[PBEsol+DMFT] BaMn3As3 (space group P63/m), (0001) surface, 10.2 Å film: linear specific heat coefficient γ = 65.338 mJ/(mol K²)
[PET-OMAD-S (machine-learned potential)] TaAl (space group P21/m): lowest zone-center optical phonon frequency (negative if imaginary) = 110.5 cm⁻¹, αV/3 (300 K) = 7.686 10⁻⁶/K, Grüneisen constant γ at room temperature = 1.547, heat capacity Cp at room temperature = 45.60 J/(mol K), S_298.15 = 58.34 J/(mol K) [expt.: TaAl (phase not stated): linear thermal expansion coefficient = 11.43 10⁻⁶/K]
[PBEsol+DMFT] Ni1 S6 Ti3 (space group R-3, rhombohedral), +1.6% isotropic strain within the (0001) plane: linear specific heat coefficient γ = 12.60 mJ/(mol K²) [expt.: unstrained Ni0.3333TiS2 (alloy): Sommerfeld coefficient = 10 mJ/(mol K²)]
[r²SCAN] Ag2 Ni1 O2 (space group C2/m, monoclinic): hull distance = 34 meV/atom, E_coh = 3.82 eV per atom, total DOS at the Fermi energy = 0.32 per eV per atom, unrenormalised electronic heat capacity coefficient = 3.80 mJ/(mol K²), density ρ = 8.53 g/cm3 [expt.: Sommerfeld coefficient = 18.8 mJ/(mol K²) (below 11 K, by heat-relaxation calorimetry, on a powder)]
[r²SCAN] Mo1 Si1 V2 (space group Ama2, orthorhombic): hull distance = 0.0 meV/atom, E_coh = 5.43 eV per atom, total DOS at the Fermi energy = 0.52 per eV per atom, unrenormalised electronic heat capacity coefficient = 4.92 mJ/(mol K²), density ρ = 7.02 g/cm3
[r²SCAN] Sr3Zn2 (space group Immm): hull distance = 48 meV/atom, E_coh = 1.78 eV per atom, total DOS at the Fermi energy = 0.93 per eV per atom, unrenormalised electronic heat capacity coefficient = 10.95 mJ/(mol K²), density ρ = 3.55 g/cm3
[r²SCAN] NdRh3C (space group Pm-3m): hull distance = 0.0 meV/atom, total DOS at the Fermi energy = 0.13 per eV per atom, unrenormalised electronic heat capacity coefficient = 1.55 mJ/(mol K²), density ρ = 10.39 g/cm3
[r²SCAN] Ca1 La1 Pd5 Sb2 (space group P4/mmm, tetragonal): hull distance = 102 meV/atom, E_coh = 4.28 eV per atom, total DOS at the Fermi energy = 0.22 per eV per atom, unrenormalised electronic heat capacity coefficient = 4.68 mJ/(mol K²), density ρ = 8.51 g/cm3, formation energy per atom including spin-orbit coupling = -0.757 eV per atom